First-principles data

Ga2S3 (gallium sulfide) (Cmc2_1), absolute temperature 600 K by r²SCAN+rVV10 -> lattice thermal conductivity 1.5 W/(m K), isotopically pure lattice thermal conductivity 1.5 W/(m K), lattice thermal conductivity in 100 nm grains 1.2 W/(m K), lattice thermal diffusivity 0.76 mm²/s, isochoric heat capacity 2.01 MJ/(m³ K), heat capacity weighted anharmonic linewidth percent of frequency 7.5
GdP5 (gadolinium phosphide) (P2_1/m), absolute temperature 300 K by r2SCAN meta-GGA -> lattice thermal conductivity 6.9 W/(m K), isotopically pure lattice thermal conductivity 7.0 W/(m K), lattice thermal conductivity in 100 nm grains 3.8 W/(m K), lattice thermal diffusivity 4.1 mm²/s, isochoric heat capacity 1.70 MJ/(m³ K), heat capacity weighted anharmonic linewidth percent of frequency 0.94
Ba2P7I (P2_1/m), absolute temperature 600 K by r²SCAN+rVV10 -> lattice thermal conductivity (a) 0.74 W/(m K), lattice thermal conductivity (b) 0.71 W/(m K), lattice thermal conductivity (c) 0.74 W/(m K)
CrAgTeF2 (P4/mmm), absolute temperature 300 K by r2SCAN meta-GGA (remark: metallic, and in good metals electrons carry most of the heat; the lattice part leaves out scattering by electrons, so may be too high) -> lattice thermal conductivity (a) 12 W/(m K), lattice thermal conductivity (b) 12 W/(m K), lattice thermal conductivity (c) 1.9 W/(m K)
L10 NiFe, absolute temperature 600 K by r2SCAN meta-GGA (remark: metallic, and in good metals electrons carry most of the heat; by PBEsol, their part is 270 W/(m K) at 300 K; the lattice part leaves out scattering by electrons, so may be too high) -> lattice thermal conductivity (a) 20 W/(m K), lattice thermal conductivity (b) 20 W/(m K), lattice thermal conductivity (c) 15 W/(m K)
NiPtS4 (P2/m), at 600 K by r²SCAN+rVV10 -> lattice thermal conductivity (a) 30 W/(m K), lattice thermal conductivity (b) 45 W/(m K), lattice thermal conductivity (c) 4.2 W/(m K)
CaB2C2 (I4/mcm), absolute temperature 300 K by r2SCAN meta-GGA -> lattice thermal conductivity 35 W/(m K), isotopically pure lattice thermal conductivity 39 W/(m K), lattice thermal conductivity in 100 nm grains 25 W/(m K), lattice thermal diffusivity 16 mm²/s, isochoric heat capacity 2.14 MJ/(m³ K), heat capacity weighted anharmonic linewidth percent of frequency 0.52
SrV2O5 (strontium vanadium oxide) (Pmmn), absolute temperature 600 K by r²SCAN+U -> lattice thermal conductivity (a) 5.0 W/(m K), lattice thermal conductivity (b) 3.9 W/(m K), lattice thermal conductivity (c) 2.4 W/(m K)
Al3AsSe3 (Cm), absolute temperature 600 K by r²SCAN+rVV10 -> lattice thermal conductivity 5.0 W/(m K), isotopically pure lattice thermal conductivity 5.1 W/(m K), lattice thermal conductivity in 100 nm grains 3.5 W/(m K), lattice thermal diffusivity 3.0 mm²/s, isochoric heat capacity 1.66 MJ/(m³ K), heat capacity weighted anharmonic linewidth percent of frequency 1.6
Mn2SnS6 (manganese tin sulfide) (C2/m), absolute temperature 600 K by r²SCAN+rVV10 -> lattice thermal conductivity (a) 2.5 W/(m K), lattice thermal conductivity (b) 11 W/(m K), lattice thermal conductivity (c) 4.5 W/(m K)
CaZrO3 (calcium zirconium oxide) (R3c), absolute temperature 600 K by r2SCAN meta-GGA -> lattice thermal conductivity (a) 4.5 W/(m K), lattice thermal conductivity (b) 4.5 W/(m K), lattice thermal conductivity (c) 4.2 W/(m K)
AgY3GeS7 (P6_3), absolute temperature 600 K by r2SCAN meta-GGA -> lattice thermal conductivity (a) 0.70 W/(m K), lattice thermal conductivity (b) 0.70 W/(m K), lattice thermal conductivity (c) 1.0 W/(m K)
fairfieldite (Ca2Mn(PO4)2·2H2O), absolute temperature 300 K by r²SCAN+U -> lattice thermal conductivity (a) 3.8 W/(m K), lattice thermal conductivity (b) 3.4 W/(m K), lattice thermal conductivity (c) 3.0 W/(m K)
BaCuO4 (P-1), absolute temperature 300 K by r2SCAN meta-GGA -> lattice thermal conductivity (a) 2.5 W/(m K), lattice thermal conductivity (b) 2.8 W/(m K), lattice thermal conductivity (c) 2.4 W/(m K)
Cd3B2O6 (Pnnm), absolute temperature 600 K by r2SCAN meta-GGA -> lattice thermal conductivity (a) 2.0 W/(m K), lattice thermal conductivity (b) 2.1 W/(m K), lattice thermal conductivity (c) 1.7 W/(m K)
Ti5Sr4Si4O22 (C2/m), absolute temperature 600 K by r2SCAN meta-GGA -> lattice thermal conductivity (a) 2.1 W/(m K), lattice thermal conductivity (b) 3.4 W/(m K), lattice thermal conductivity (c) 2.1 W/(m K)
hexagonal Li3P (P6_3/mmc), absolute temperature 300 K by r2SCAN meta-GGA -> lattice thermal conductivity 3.6 W/(m K), isotopically pure lattice thermal conductivity 3.6 W/(m K), lattice thermal conductivity in 100 nm grains 3.1 W/(m K), lattice thermal diffusivity 1.5 mm²/s, isochoric heat capacity 2.34 MJ/(m³ K), heat capacity weighted anharmonic linewidth percent of frequency 5.6
CrBa2SbO6 (Fm-3m), absolute temperature 300 K by r²SCAN+U -> lattice thermal conductivity 9.7 W/(m K), isotopically pure lattice thermal conductivity 9.7 W/(m K), lattice thermal conductivity in 100 nm grains 5.8 W/(m K), lattice thermal diffusivity 3.8 mm²/s, isochoric heat capacity 2.57 MJ/(m³ K), heat capacity weighted anharmonic linewidth percent of frequency 1.6
BiMgO3 (bismuth magnesium oxide) (R3), absolute temperature 600 K by r2SCAN meta-GGA -> lattice thermal conductivity (a) 2.0 W/(m K), lattice thermal conductivity (b) 2.0 W/(m K), lattice thermal conductivity (c) 1.9 W/(m K)
MgCd2O3 (magnesium cadmium oxide) (Cmc2_1), absolute temperature 300 K by r2SCAN meta-GGA -> lattice thermal conductivity (a) 6.8 W/(m K), lattice thermal conductivity (b) 8.4 W/(m K), lattice thermal conductivity (c) 11 W/(m K)
GaCrF6 (gallium chromium fluoride) (R-3), absolute temperature 600 K by r²SCAN+U -> lattice thermal conductivity 6.3 W/(m K), isotopically pure lattice thermal conductivity 6.3 W/(m K), lattice thermal conductivity in 100 nm grains 5.2 W/(m K), lattice thermal diffusivity 1.9 mm²/s, isochoric heat capacity 3.35 MJ/(m³ K), heat capacity weighted anharmonic linewidth percent of frequency 3.8
K3SbSe4 (R3c), absolute temperature 300 K by r²SCAN+rVV10 -> lattice thermal conductivity (a) 0.35 W/(m K), lattice thermal conductivity (b) 0.35 W/(m K), lattice thermal conductivity (c) 0.33 W/(m K)
ScP5 (scandium phosphide) (P2_1/m), absolute temperature 600 K by r2SCAN meta-GGA -> lattice thermal conductivity 4.7 W/(m K), isotopically pure lattice thermal conductivity 4.7 W/(m K), lattice thermal conductivity in 100 nm grains 3.7 W/(m K), lattice thermal diffusivity 2.2 mm²/s, isochoric heat capacity 2.11 MJ/(m³ K), heat capacity weighted anharmonic linewidth percent of frequency 2.0
SrHfO3 (strontium hafnium oxide) (R-3), absolute temperature 300 K by r2SCAN meta-GGA -> lattice thermal conductivity 7.7 W/(m K), isotopically pure lattice thermal conductivity 7.7 W/(m K), lattice thermal conductivity in 100 nm grains 4.4 W/(m K), lattice thermal diffusivity 3.4 mm²/s, isochoric heat capacity 2.26 MJ/(m³ K), heat capacity weighted anharmonic linewidth percent of frequency 2.0 [experimental value: SrHfO3 (Pnma): thermal conductivity 5.125 W/(m K) (polycrystal, 300 K)]